| Crystal | Space group | Method | Result | experimental value |
|---|---|---|---|---|
| MnP-type ZrTe | Pnma | PBEsol with the coupling to phonons | Sommerfeld constant γ 2.67 mJ/(mol K²) | - |
| BiTaO4 | P21212 | HSE06 | computed min. direct gap 3.17 eV; density 9.21 g cm⁻³; formation energy ΔE_cp relative to the most competing phases 156 meV per atom | BiTaO4 (P-1): band gap = 2.77 eV (powder, UV-visible diffuse reflectance); BiTaO4 (phase not stated): density = 9.149 g/cm³ (from XRD lattice parameters) |